With r2SCAN+U, we obtain for triclinic PuCrSr₂O₆ [P1̄] a Vzz(Sr) of -4.98 ×10²¹ V/m², an asymmetry parameter η of the Sr EFG tensor of 0.21, a magnitude of the Sr quadrupole coupling constant of 36.8 MHz, a highest Sr NQR frequency of 6.10 MHz, a Vzz(Cr) of -0.38 ×10²¹ V/m² and an asymmetry parameter η of the Cr EFG tensor of 0.56. With r2SCAN+rVV10, we obtain for monoclinic SnIn₂I₈ [C2/m] a distance between the nearest indium and iodine atoms of 2.69 Å and a distance between the nearest tin and iodine atoms of 3.17 Å. With r2SCAN+rVV10, we obtain for wurtzite MgTe [P6₃mc] a mean linear thermal expansion coefficient at room temperature within the full quasi-harmonic approximation (r2SCAN) of 5.3 ×10⁻⁶ K⁻¹, a proportion of the positive part of the thermal expansion coefficient α at room temperature cancelled by phonons with Grüneisen parameter γ < 0, from the r2SCAN functional of 45 % and an adiabatic temperature rise per unit pressure at room temperature from dispersion-corrected r2SCAN of 3.98 K/GPa. With SCAN, we obtain for monoclinic Pt₅Pd [C2/m] a N(E) within ~0.2 eV of EF of 1.636 states/eV per atom. With DFT (r2SCAN), we obtain for trigonal ZnCu₂Pt₃ [P3̄m1] an optical dielectric constant (real part, 633 nm) of -5.8 and an Im(ε) at 633 nm of 25. With r2SCAN with HSE06 band edges, we obtain for a nitrogen dopant on an oxygen site in moskvinite YNa₂KSi₆O₁₅ (site 8h at 0 0.12 0.41) (remark: further charges may be stable) a no. of unpaired e⁻ (charge 0) of 1 and a no. of unpaired e⁻ (charge -1) of 0.00. With AM05, we obtain for tetragonal Ni₂TiCoN [P4/mmm] a calculated Eg of 0.00 eV. Calculations on monoclinic Sn₄Ni₃ [C2/m] with PBEsol+DMFT yield a maximum long-time d-shell magnetic moment in the paramagnetic phase of 0.040 μ_B, a maximum instantaneous local moment of a d shell of 0.959 μ_B and a quasiparticle mass enhancement of 1.160. With DFT (r2SCAN), we obtain for tetragonal AlGaPd₂Co₂Mn₂ [P4̄m2] an intraband plasma frequency of 5.68 eV, an RMS Fermi velocity of 8.16 ×10⁵ m/s, a ρ0 × λ of 13.4 ×10⁻¹⁶ Ω m², a plasma frequency along the direction where it is lowest of 5.67 eV, a highest plasma frequency ωp in any direction of 5.69 eV and a resistivity scaling figure of merit ρλ for the best axis of 13.3 ×10⁻¹⁶ Ω m². With DFT (r2SCAN), we obtain for a self-trapped hole polaron in orthorhombic Cs₂UO₉P₂ [Pmmn] an energy gain upon self-trapping of 0.95 eV, an Et − Ev of 2.25 eV, a lattice distortion energy of 1.30 eV and a hopping barrier of 0.49 eV. With DFT (r2SCAN), we obtain for orthorhombic AlZn₃Y₂ [Fmmm] a theoretical density of 5.45 g/cc. With DFT (r2SCAN), we obtain for monoclinic AmNaBO₃ [C2/m] a product of resistivity and electron mean free path along the least favourable axis of 449 ×10⁻¹⁶ Ω m² and a current spin polarisation P of 100 %. Calculations on orthorhombic ZnMg₂Te₃ [Cmc2₁] with the study of doping limits (r2SCAN+rVV10, against HSE06's band edges) yield an n-type doping limit below the conduction band minimum of 0.57 eV. With r2SCAN+rVV10, we obtain for orthorhombic C₁₀H₄AgN₂S₈ [Pnnm] an interband ε2 at 3 eV of 1.6 and an interband ε2 at 5 eV of 1.6. Calculations on BaMgPd [P4/nmm] with DFT (r2SCAN) yield an interband ε2 at 0.5 eV of 55, an interband ε2 at 0.75 eV of 40, an interband ε2 at 1 eV of 37, an interband ε2 at 1.25 eV of 28, an interband ε2 at 1.5 eV of 19 and an interband ε2 at 2 eV of 10. With r2SCAN+D3(BJ), we obtain for trigonal Al₂SeS [P3m1] a minimum optical phonon frequency ω_min at the Γ point (imaginary modes negative) of 23.17 cm⁻¹. With DFT-PBEsol, we obtain for rhombohedral AgCu₃LuMg [R3m] (on the lattice of MgScCu3Ag) a N(E) within ~0.2 eV of EF of 0.502 states/eV per atom. Calculations on trigonal Si₃Ge₂Sn [P3m1] with DFT-PBEsol yield a Voigt–Reuss–Hill shear modulus of 42.44 GPa, a VRH Young's modulus of 106.1 GPa, a C11 of 128.2 GPa, a C12 of 45.93 GPa, a C13 of 34.56 GPa and a C33 of 151.9 GPa. Calculations on La2TaIr4Si3 [P-4m2] with DFT (r2SCAN) yield a position of the reflectivity dip of 590 nm and a reflectivity at the dip of 41 %. Calculations on monoclinic TaCuF₆ [C2/m] with r2SCAN+rVV10 yield a Vzz(Cu) of -4.33 ×10²¹ V/m², an asymmetry parameter η of the Cu EFG tensor of 0.52, a magnitude of the Cu quadrupole coupling constant of 23.0 MHz, a highest Cu NQR frequency of 12.0 MHz, a Vzz(Ta) of 19.6 ×10²¹ V/m² and an asymmetry parameter η of the Ta EFG tensor of 0.65. Calculations on rhombohedral CeTlLi₂Br₆ [R3] with r2SCAN+U yield a Ce-projected spin moment magnitude from a calculation with spin-orbit coupling of 1.00 μ_B and a total spin moment M_spin with spin–orbit coupling (SOC) of 0.99 μB per formula unit. Calculations on rhombohedral AgScO₂ (011̄2) with a cubic CdTe (110) overlayer, coincidence cell 2 with r2SCAN+rVV10 yield an ideal work of separation of 0.635 J m⁻², a minimum interfacial distance of 2.36 Å and a potential step due to the interface dipole of 0.728 eV. Calculations on In3Se4 [C2/m] with r2SCAN+rVV10 yield a product of resistivity and electron mean free path along the least favourable axis of 152 ×10⁻¹⁶ Ω m². With r2SCAN+SOC, we obtain for monoclinic Ag₂As₃ [C2/m] (remark: The undoped crystal's own electrons and holes change the coefficient by 10 μV/K or more up to 10¹⁹ per cm³ at 600 K and up to 10²⁰ at 900 K, and the second set's often at heavier doping and lower temperature too. Those values, of which some even have their sign reversed, hang on the gap, and on giving electrons and holes the same relaxation time. r2SCAN usually makes a gap too narrow. HSE06 gives these bands a gap of 0.75 eV) a thermopower S (undoped, T = 300 K) of -321 μV K⁻¹, a thermopower S (undoped, T = 600 K) of -183 μV K⁻¹ and a thermopower S (undoped, T = 900 K) of -143 μV K⁻¹. Calculations on orthorhombic Zn₂Ge₃O₈ [Cmc2₁] with DFT (r2SCAN) yield an incompressibility of 186 GPa. With r2SCAN+U, we obtain for cubic SnMnSr₂O₆ [Fm3̄m] a Mn-projected spin moment magnitude from a calculation with spin-orbit coupling of 2.57 μ_B. With r2SCAN+U, we obtain for Ba3TiMo2O9 [C2] a rigidity modulus of 99.9 GPa, a Young's modulus of 251 GPa, a ν of 0.25, a theoretical density of 6.60 g/cc, a B of 169 GPa and an A^U of 0.02. With DFT (r2SCAN), we obtain for the (100) surface plane of tetragonal antiperovskite Cr₃NAs (10.5 Å film) (remark: doubtful: the cells may be in different spin or electronic states, so their differences needn't come from the stated change) a net spin moment of 1.20 μ_B/atom. With DFT (r2SCAN), we obtain for amorphous Mo₀.₈W₀.₂ (remark: a learned potential made the glass) a density (d) of 11.65 g/cc, a mean number of nearest neighbours of 13.0, a mean bond distance of 2.898 Å and a formation energy E_f of 0.362 eV/atom. With PET-OMat-S (machine-learned potential), we obtain for CrB-type NbB [Cmcm] a volume of 11.6 Å³ per atom. Measurements on NbB (Cmcm) find a volume of 11.39 Å³/atom (diffraction). With DFT (r2SCAN), we obtain for VCr3Pd12 [P4/mmm] a number of electrons in occupied 3d states per V atom of 3.7, an EF-referenced center of mass of the occupied V 3d partial DOS of -1.99 eV, a number of electrons in occupied 3d states per Cr atom of 4.8, an EF-referenced center of mass of the occupied Cr 3d partial DOS of -1.82 eV, a number of electrons in occupied 4d states per Pd atom of 9.3 and an EF-referenced center of mass of the occupied Pd 4d partial DOS of -2.89 eV. With r2SCAN+rVV10, we obtain for La4PdPTe2 [P2/m] a rigidity modulus of 24.8 GPa, a Young's modulus of 65.9 GPa, a ν of 0.33, a theoretical density of 6.41 g/cc, a B of 63.3 GPa and an A^U of 0.56.